First-principles data

[PBEsol] ordered Mg0.4Cd0.6S in R-3m, no. 166, -2% (10-10) biaxial strain: lowest Γ-point phonon frequency excluding acoustic modes (imaginary reported as negative) = 55.04 cm⁻¹
[r2SCAN] Na2BiNbO6 in P21/c, (101) surface: surface ionisation energy = 4.73 eV
[r²SCAN+U] MnGe2F6 in C2/c, no. 15: magnetic moment at the Mn site = 4.28 μ_B
[r²SCAN+rVV10] C4H8AgNO3S2 in P21/c, no. 14: G-modulus = 5.4 GPa, E = 14.4 GPa, negative ratio of transverse to axial strain = 0.34, volumetric mass density = 2.33 g cm⁻³, B = 14.9 GPa, universal anisotropy = 2.1
[r²SCAN+U] inverse spinel diiron nickel tetraoxide in Imma, no. 74 (remark: without scattering by spins): BTE-calculated LTC along the a axis at 300 K using r2SCAN+U = 29.95 W/m-K, lattice thermal conductivity along the b axis at 300 K (BTE, r2SCAN+U) = 29.57 W/m-K, r²SCAN+U Boltzmann transport lattice thermal conductivity κ_lat along [001] at 300 K = 27.84 W/m-K, largest principal value of the r2SCAN+U BTE lattice thermal conductivity tensor at 300 K = 29.95 W/m-K, directionally averaged isotopically pure lattice thermal conductivity κ_lat at 300 K from the Boltzmann transport equation with r²SCAN+U = 29.41 W/m-K [measured: NiFe2O4 (Fd-3m): thermal conductivity = 12.3 W/(m K) (polycrystal, 93.3% dense, 300 K, laser flash diffusivity); NiFe2O4 (inverse spinel, Fd-3m): thermal conductivity = 3.8 W/(m K) (298 K, approximate value)]
[r²SCAN+rVV10] Cs3Sr2UTe6 in C2/m, at 300 K: single-grain lattice thermal conductivity κ_l (a axis, 100 nm grain) = 0.98 W/m-K, b-axis κ_ph within one 100 nm crystallite = 0.83 W/m-K, κ_L along c in a single 100 nm grain = 0.96 W/m-K
[r²SCAN+rVV10] C6H10NNaO9S in P-1: stiffness matrix element C11 = 33.1 GPa, stiffness matrix element C12 = 17.6 GPa, stiffness matrix element C13 = 16.4 GPa, stiffness matrix element C22 = 36.8 GPa, stiffness matrix element C23 = 12.4 GPa, stiffness matrix element C33 = 60.5 GPa
[HSE06] YUO4 (yttrium uranium oxide) in P4/mmm, no. 123 (remark: doubtful): computed band gap = 0.00 eV
[PBEsol] TiSi2C3 in Pmm2, no. 25 (remark: doubtful): static ε_r = 16.3
[r²SCAN with HSE06 band edges] zirconium(IV) oxide (ZrO2) in Pca21, no. 29, F_{i}: number of unpaired electrons per defect of charge +2 = 1, number of unpaired electrons per defect of charge +1 = 0.00, number of unpaired electrons per defect of charge -1 = 0.00
[r²SCAN+rVV10] Pm-3m TiRu(100) on R-3c AlF3(01-12): d_min (film–substrate) = 2.01 angstrom, dipole-induced potential shift at the interface = -2.12 eV
[r²SCAN+rVV10] ordered W0.5Mo0.5S2 in Cmm2, no. 35, V_{S} (q = 0), 4e (0, 0.12, 0.33), S-rich environment: E_f (unrelaxed) = 3.32 eV, ΔM_tot = 0.0 μ_B
[r2SCAN] Ba2RhIr3O12 (barium rhodium iridium oxide) in C2, no. 5: size of the spin moment per rhodium atom with spin-orbit interaction included = 0.08 μ_B, total m_s (with SOC) = 0.07 μB per formula unit
[r²SCAN+rVV10] KNF5 in C2/m, no. 12: 3p-projected electron count per K site in the occupied bands = 6.0, centre of gravity of the occupied K 3p states with respect to the top of the valence band = -9.30 eV, 2p-projected electron count per N site in the occupied bands = 2.2, centre of gravity of the occupied N 2p states with respect to the top of the valence band = -5.83 eV, 2p-projected electron count per F site in the occupied bands = 5.1, centre of gravity of the occupied F 2p states with respect to the top of the valence band = -2.51 eV
[HSE06] ceria (ceric oxide) in Fm-3m, no. 225, F_{O} (remark: further charges may be stable): free-to-bound emission linewidth at 300 K (hole capture in charge state 0) = 0.55 eV
[r2SCAN] Hf3NiSi3 (hafnium nickel silicide) in C2/m, no. 12: DOS(E_F) = 0.37 per eV per atom
[r2SCAN] intermetallic Y5In2Sn in I4/mcm, no. 140: volumetric mass density = 5.70 g cm⁻³
[r2SCAN] Bi14O16(SO2)(SO4)4 in C2, no. 5: shortest S–O bond length = 1.46 angstrom, shortest Bi–O bond length = 2.08 angstrom
[r2SCAN] intermetallic BaRhCu2 in R-3m, no. 166: stiffness matrix element C11 = 166 GPa, stiffness matrix element C12 = 74.8 GPa, stiffness matrix element C13 = 19.5 GPa, stiffness matrix element C33 = 109 GPa, stiffness matrix element C44 = 7.9 GPa, stiffness matrix element C14 = 7.7 GPa
[r2SCAN] intermetallic Li3Zn2 in R-3m, no. 166: perceptual lightness L* = 91, redness (a*) = -1, CIELAB b* = 7, chroma C* = 7
[vdW-DF2] Y2SiAlC in P4/mmm, no. 123: mean density of states in a window of roughly ±0.2 eV centred on E_F = 0.485 states/eV per atom
[r2SCAN] La3NiInS7 (lanthanum nickel indium sulfide) in P63, no. 173, 600 K: cubic-to-harmonic force ratio in percent at classical thermal displacements = 27, 100 × τ_4ph⁻¹/τ_total⁻¹ for heat-carrying modes = 10, percentage contribution of tunneling to thermal conductivity = 34
[r2SCAN] glassy Ni64B36 (remark: a learned potential made the glass): specific mass = 7.81 g cm⁻³
[r2SCAN] PbCd3Se3Te in Pmm2, no. 25, (010) biaxial strain, ε_∥ = +3%, ε_⊥ = 0: lowest Γ-point phonon frequency excluding acoustic modes (imaginary reported as negative) = 29.36 cm⁻¹, mean electronic dielectric constant ε_∞ = 6.809, static refractive index n(0) averaged over directions = 2.609
[HSE06] ordered SrMg0.5Zn0.5PF in P21/m, no. 11, 2/2 superlattice: volume per atom = 19.1 Å3/atom
[r²SCAN+rVV10 with HSE06 band edges] MgAl2O4(100) (Fd-3m)/ThOS(001) (P4/nmm) heterostructure: valence band offset E_v(MgAl2O4) − E_v(ThOS) = -2.36 eV, conduction band offset E_c(MgAl2O4) − E_c(ThOS) = 3.07 eV
[r2SCAN] intermetallic CrFe4Co in P4/mmm, no. 123: PDOS(E_F) of chromium 3d orbitals per eV per atom of Cr = 1.34, PDOS(E_F) of iron 3d orbitals per eV per atom of Fe = 0.50, PDOS(E_F) of cobalt 3d orbitals per eV per atom of Co = 0.23
[r2SCAN] ilmenite silver metaantimonate in R-3, no. 148: conduction-band Fröhlich electron–phonon coupling constant = 1.20, polaron binding energy for electrons = 57 meV, conduction-band polaron mass = 0.32 m_0, Fröhlich electron-phonon coupling parameter for holes = 3.70, hole-polaron binding energy E_b = 185 meV, effective mass of the hole polaron = 6.7 m_0
[r2SCAN] intermetallic Ru4Rh3Pt2 in C2/m, no. 12: DOS(E_F) = 0.94 per eV per atom
[PBEsol] intermetallic La2Au4Ag3, thin (001)-oriented layer, ≈7-Å-thick layer, indices in the ordered crystal's lattice basis: unit-cell edge length a = 5.472 angstrom, b = 9.415 angstrom, mean distance to the closest neighbouring atom = 2.881 angstrom, z_max − z_min of the atomic positions = 4.804 angstrom
[r2SCAN] ordered Sr0.5Ca0.5PdSn2 in Amm2, no. 38: stiffness matrix element C44 = 20.2 GPa, stiffness matrix element C55 = 15.0 GPa, stiffness matrix element C66 = 51.5 GPa
[r²SCAN + SOC] Ca3Ga2P4 (calcium gallium phosphide) in C2/c, no. 15, n-type carriers: Seebeck coefficient (1e+18 cm⁻³ doping, 900 K) = -760 μV K⁻¹, Seebeck coefficient (1e+19 cm⁻³ doping, 900 K) = -568 μV K⁻¹, Seebeck coefficient (1e+20 cm⁻³ doping, 900 K) = -371 μV K⁻¹, Seebeck coefficient (1e+21 cm⁻³ doping, 900 K) = -182 μV K⁻¹